Computed values

r²SCAN+U predicts that Na₂Co(HPO₃)₂ (P2₁2₁2₁, No. 19) has a vibrational entropy S_vib at T = 50 K of 17 J/(mol K), a vibrational entropy S_vib at T = 100 K of 65 J/(mol K), a vibrational entropy S_vib at T = 200 K of 160 J/(mol K), a vibrational entropy S_vib at T = 298 K of 235 J/(mol K), a vibrational entropy S_vib at T = 600 K of 402 J/(mol K) and a vibrational entropy S_vib at T = 1000 K of 546 J/(mol K).
r²SCAN predicts that caesium praseodymium sulfate (CsPr(SO4)2) (Pnna, No. 52) has a vibrational entropy S_vib at T = 50 K of 35 J/(mol K), a vibrational entropy S_vib at T = 100 K of 91 J/(mol K), a vibrational entropy S_vib at T = 200 K of 185 J/(mol K), a vibrational entropy S_vib at T = 298 K of 257 J/(mol K), a vibrational entropy S_vib at T = 600 K of 419 J/(mol K) and a vibrational entropy S_vib at T = 1000 K of 558 J/(mol K).
Measurements on CdO (Fm-3m) find a standard entropy of 54.8 J/(mol K) (298.15 K, evaluated compilation). r²SCAN predicts that wurtzite cadmium monoxide (CdO) has a vibrational entropy S_vib at T = 50 K of 9.6 J/(mol K), a vibrational entropy S_vib at T = 100 K of 22.2 J/(mol K), a vibrational entropy S_vib at T = 200 K of 43.0 J/(mol K), a vibrational entropy S_vib at T = 298 K of 58.8 J/(mol K), a vibrational entropy S_vib at T = 600 K of 90.8 J/(mol K) and a vibrational entropy S_vib at T = 1000 K of 115.6 J/(mol K).
r²SCAN predicts that PbFCl-type HoSF has a vibrational entropy S_vib at T = 50 K of 6.0 J/(mol K), a vibrational entropy S_vib at T = 100 K of 22.8 J/(mol K), a vibrational entropy S_vib at T = 200 K of 56.7 J/(mol K), a vibrational entropy S_vib at T = 298 K of 82.2 J/(mol K), a vibrational entropy S_vib at T = 600 K of 131.4 J/(mol K) and a vibrational entropy S_vib at T = 1000 K of 168.9 J/(mol K).
r²SCAN+U predicts that BaFe₄O₇ (P6₃/m, No. 176) has a vibrational entropy S_vib at T = 50 K of 17 J/(mol K), a vibrational entropy S_vib at T = 100 K of 62 J/(mol K), a vibrational entropy S_vib at T = 200 K of 162 J/(mol K), a vibrational entropy S_vib at T = 298 K of 246 J/(mol K), a vibrational entropy S_vib at T = 600 K of 428 J/(mol K) and a vibrational entropy S_vib at T = 1000 K of 575 J/(mol K).
r²SCAN+U predicts that YFeW₂O₈ (P-1, No. 2) has a vibrational entropy S_vib at T = 50 K of 18 J/(mol K), a vibrational entropy S_vib at T = 100 K of 65 J/(mol K), a vibrational entropy S_vib at T = 200 K of 161 J/(mol K), a vibrational entropy S_vib at T = 298 K of 242 J/(mol K), a vibrational entropy S_vib at T = 600 K of 420 J/(mol K) and a vibrational entropy S_vib at T = 1000 K of 565 J/(mol K).
r²SCAN predicts that Mg₂In (P-62m, No. 189) has a vibrational entropy S_vib at T = 50 K of 14.4 J/(mol K), a vibrational entropy S_vib at T = 100 K of 41.4 J/(mol K), a vibrational entropy S_vib at T = 200 K of 83.4 J/(mol K), a vibrational entropy S_vib at T = 298 K of 111.0 J/(mol K), a vibrational entropy S_vib at T = 600 K of 162.0 J/(mol K) and a vibrational entropy S_vib at T = 1000 K of 199.8 J/(mol K).
r²SCAN predicts that Ba₂CaB₆O₁₂ (R-3c, No. 167) has a vibrational entropy S_vib at T = 50 K of 34 J/(mol K), a vibrational entropy S_vib at T = 100 K of 109 J/(mol K), a vibrational entropy S_vib at T = 200 K of 248 J/(mol K), a vibrational entropy S_vib at T = 298 K of 359 J/(mol K), a vibrational entropy S_vib at T = 600 K of 622 J/(mol K) and a vibrational entropy S_vib at T = 1000 K of 855 J/(mol K).
r²SCAN predicts that mullite-type Bi₂Al₄O₉ has a vibrational entropy S_vib at T = 50 K of 18 J/(mol K), a vibrational entropy S_vib at T = 100 K of 60 J/(mol K), a vibrational entropy S_vib at T = 200 K of 156 J/(mol K), a vibrational entropy S_vib at T = 298 K of 248 J/(mol K), a vibrational entropy S_vib at T = 600 K of 462 J/(mol K) and a vibrational entropy S_vib at T = 1000 K of 640 J/(mol K).
r²SCAN gives KMn(CN)3 (P21/c) a vibrational entropy S_vib at T = 50 K of 20.8 J/(mol K), a vibrational entropy S_vib at T = 100 K of 59.2 J/(mol K), a vibrational entropy S_vib at T = 200 K of 128.0 J/(mol K), a vibrational entropy S_vib at T = 298 K of 181.6 J/(mol K), a vibrational entropy S_vib at T = 600 K of 292.8 J/(mol K) and a vibrational entropy S_vib at T = 1000 K of 383.2 J/(mol K).
r²SCAN predicts that NdZnAsO (P4/nmm) has a vibrational entropy S_vib at T = 50 K of 14.0 J/(mol K), a vibrational entropy S_vib at T = 100 K of 44.0 J/(mol K), a vibrational entropy S_vib at T = 200 K of 92.4 J/(mol K), a vibrational entropy S_vib at T = 298 K of 126.8 J/(mol K), a vibrational entropy S_vib at T = 600 K of 192.4 J/(mol K) and a vibrational entropy S_vib at T = 1000 K of 242.4 J/(mol K).
r²SCAN+rVV10 predicts that La₂ZnSe₄ (Fd-3m, No. 227) has a vibrational entropy S_vib at T = 50 K of 46.9 J/(mol K), a vibrational entropy S_vib at T = 100 K of 122.5 J/(mol K), a vibrational entropy S_vib at T = 200 K of 228.2 J/(mol K), a vibrational entropy S_vib at T = 298 K of 294.7 J/(mol K), a vibrational entropy S_vib at T = 600 K of 415.1 J/(mol K) and a vibrational entropy S_vib at T = 1000 K of 503.3 J/(mol K).
r²SCAN+U gives Ni₂Sc₂O₇ (Fd-3m, No. 227) a vibrational entropy S_vib at T = 50 K of 4 J/(mol K), a vibrational entropy S_vib at T = 100 K of 25 J/(mol K), a vibrational entropy S_vib at T = 200 K of 91 J/(mol K), a vibrational entropy S_vib at T = 298 K of 158 J/(mol K), a vibrational entropy S_vib at T = 600 K of 316 J/(mol K) and a vibrational entropy S_vib at T = 1000 K of 447 J/(mol K).
r²SCAN+U gives Mg6ZnCoO8 (P4/mmm) a vibrational entropy S_vib at T = 50 K of 5 J/(mol K), a vibrational entropy S_vib at T = 100 K of 34 J/(mol K), a vibrational entropy S_vib at T = 200 K of 141 J/(mol K), a vibrational entropy S_vib at T = 298 K of 248 J/(mol K), a vibrational entropy S_vib at T = 600 K of 488 J/(mol K) and a vibrational entropy S_vib at T = 1000 K of 683 J/(mol K).
r²SCAN predicts that BaPdMoO₆ (P312, No. 149) has a vibrational entropy S_vib at T = 50 K of 22.5 J/(mol K), a vibrational entropy S_vib at T = 100 K of 61.2 J/(mol K), a vibrational entropy S_vib at T = 200 K of 134.1 J/(mol K), a vibrational entropy S_vib at T = 298 K of 196.2 J/(mol K), a vibrational entropy S_vib at T = 600 K of 331.2 J/(mol K) and a vibrational entropy S_vib at T = 1000 K of 440.1 J/(mol K).
r²SCAN predicts that Zr5Sb4 (P63/mcm) has a vibrational entropy S_vib at T = 50 K of 36.0 J/(mol K), a vibrational entropy S_vib at T = 100 K of 120.6 J/(mol K), a vibrational entropy S_vib at T = 200 K of 249.3 J/(mol K), a vibrational entropy S_vib at T = 298 K of 333.9 J/(mol K), a vibrational entropy S_vib at T = 600 K of 486.9 J/(mol K) and a vibrational entropy S_vib at T = 1000 K of 601.2 J/(mol K).
r²SCAN+U gives MgNi2O3 (P-3m1) a vibrational entropy S_vib at T = 50 K of 1.8 J/(mol K), a vibrational entropy S_vib at T = 100 K of 15.0 J/(mol K), a vibrational entropy S_vib at T = 200 K of 58.8 J/(mol K), a vibrational entropy S_vib at T = 298 K of 100.8 J/(mol K), a vibrational entropy S_vib at T = 600 K of 192.0 J/(mol K) and a vibrational entropy S_vib at T = 1000 K of 265.2 J/(mol K).
r²SCAN gives La₄CuO₇ (C2/m, No. 12) a vibrational entropy S_vib at T = 50 K of 23 J/(mol K), a vibrational entropy S_vib at T = 100 K of 83 J/(mol K), a vibrational entropy S_vib at T = 200 K of 204 J/(mol K), a vibrational entropy S_vib at T = 298 K of 299 J/(mol K), a vibrational entropy S_vib at T = 600 K of 490 J/(mol K) and a vibrational entropy S_vib at T = 1000 K of 638 J/(mol K).
r²SCAN+rVV10 predicts that Ca₂SnTe₃ (Immm, No. 71) has a vibrational entropy S_vib at T = 50 K of 45.6 J/(mol K), a vibrational entropy S_vib at T = 100 K of 115.2 J/(mol K), a vibrational entropy S_vib at T = 200 K of 207.0 J/(mol K), a vibrational entropy S_vib at T = 298 K of 264.6 J/(mol K), a vibrational entropy S_vib at T = 600 K of 367.8 J/(mol K) and a vibrational entropy S_vib at T = 1000 K of 444.0 J/(mol K).
r²SCAN+rVV10 gives Cs₃Bi₂ (C2/c, No. 15) a vibrational entropy S_vib at T = 50 K of 103.0 J/(mol K), a vibrational entropy S_vib at T = 100 K of 180.5 J/(mol K), a vibrational entropy S_vib at T = 200 K of 264.5 J/(mol K), a vibrational entropy S_vib at T = 298 K of 314.0 J/(mol K), a vibrational entropy S_vib at T = 600 K of 401.0 J/(mol K) and a vibrational entropy S_vib at T = 1000 K of 464.5 J/(mol K).
r²SCAN+rVV10 gives rocksalt lead polonide (PbPo) a vibrational entropy S_vib at T = 50 K of 34.6 J/(mol K), a vibrational entropy S_vib at T = 100 K of 65.0 J/(mol K), a vibrational entropy S_vib at T = 200 K of 98.4 J/(mol K), a vibrational entropy S_vib at T = 298 K of 118.0 J/(mol K), a vibrational entropy S_vib at T = 600 K of 152.8 J/(mol K) and a vibrational entropy S_vib at T = 1000 K of 178.2 J/(mol K).
r²SCAN predicts that TiNiSb (F-43m, No. 216) has a vibrational entropy S_vib at T = 50 K of 7.8 J/(mol K), a vibrational entropy S_vib at T = 100 K of 30.6 J/(mol K), a vibrational entropy S_vib at T = 200 K of 70.5 J/(mol K), a vibrational entropy S_vib at T = 298 K of 97.5 J/(mol K), a vibrational entropy S_vib at T = 600 K of 148.2 J/(mol K) and a vibrational entropy S_vib at T = 1000 K of 186.0 J/(mol K).
r²SCAN gives Ca₂YSbO₆ (Pc, No. 7) a vibrational entropy S_vib at T = 50 K of 12 J/(mol K), a vibrational entropy S_vib at T = 100 K of 48 J/(mol K), a vibrational entropy S_vib at T = 200 K of 129 J/(mol K), a vibrational entropy S_vib at T = 298 K of 200 J/(mol K), a vibrational entropy S_vib at T = 600 K of 352 J/(mol K) and a vibrational entropy S_vib at T = 1000 K of 474 J/(mol K).
r²SCAN+rVV10 gives Mg₄MnSe₅ (I-4, No. 82) a vibrational entropy S_vib at T = 50 K of 44 J/(mol K), a vibrational entropy S_vib at T = 100 K of 118 J/(mol K), a vibrational entropy S_vib at T = 200 K of 244 J/(mol K), a vibrational entropy S_vib at T = 298 K of 332 J/(mol K), a vibrational entropy S_vib at T = 600 K of 499 J/(mol K) and a vibrational entropy S_vib at T = 1000 K of 625 J/(mol K).